First-principles data

[GGA-PBEsol] hexagonal NaAu2 [P6/mmm]: average volume per atom = 18.6 Å3/atom [observed: NaAu2 (Fd-3m): volume = 20.16 Å³/atom (diffraction)]
[r²SCAN+U] triclinic LuFe4Hf3O12 [P1]: average volume per atom = 11.8 Å3/atom
[r²SCAN] tetragonal KNb4O5F [P4/mmm]: average volume per atom = 13.2 Å3/atom [observed: volume = 13.15 Å³/atom (diffraction)]
[r²SCAN+rVV10] tetragonal LaNiBH [P4/nmm]: average volume per atom = 13.6 Å3/atom
[r²SCAN] orthorhombic Tm2AuSi3 [Imm2]: average volume per atom = 19.1 Å3/atom
[GFN1-xTB (tight binding)] trigonal In3Ga2BN6 [P3m1]: average volume per atom = 13.7 Å3/atom
[r²SCAN] Tl3VO4 [P63]: average volume per atom = 21.5 Å3/atom
[r²SCAN+rVV10] tetragonal NiTcI6 [P42/m]: average volume per atom = 35.9 Å3/atom
[r²SCANh] tetragonal CaMgSn2P4 [I-4]: average volume per atom = 26.8 Å3/atom
[HSEsol] rock-salt CaTe [Fm-3m]: average volume per atom = 31.5 Å3/atom [observed: volume = 31.93 Å³/atom (diffraction)]
[r²SCAN] scheelite-type samarium vanadate: average volume per atom = 12.4 Å3/atom [observed: SmVO4 (I41/amd): volume = 13.89 Å³/atom (diffraction)]
[r²SCAN+rVV10] monoclinic Th2ICl7 [C2]: average volume per atom = 30.9 Å3/atom
[r²SCAN] orthorhombic copper manganite [Imma]: average volume per atom = 10.3 Å3/atom [observed: CuMn2O4 (Fd-3m): volume = 10.25 Å³/atom (diffraction)]
[r²SCAN+rVV10] rhombohedral CdSnS3 [R-3]: average volume per atom = 22.1 Å3/atom
[r²SCAN] K3(H2SO4)(HSO4)3 [P1]: average volume per atom = 13.5 Å3/atom
[GGA-PBEsol] zinc blende ZnO, under biaxial strain of -1% in the (111) plane: average volume per atom = 11.7 Å3/atom [observed: unstrained ZnO (P63mc): volume = 11.80 Å³/atom (diffraction)]